In the gas phase, silicon has an electron affinity of 1.39 eV as a free atom. What is the electron affinity of rubidium? It is 0.49 eV. The measured electron affinity of silver is 1.30 eV. Tables give the electron affinity of sulfur as 2.08 eV. The measured electron affinity of molybdenum is 0.75 eV. The electron affinity of radon is not positive, as its atom forms no stable anion. Mercury has no positive electron affinity: its atomic anion is unbound. The electron affinity of vanadium is 0.53 eV. What is the electron affinity of neon? It is zero or negative, since the atom doesn't bind an extra electron. The electron affinity of iron is 0.15 eV.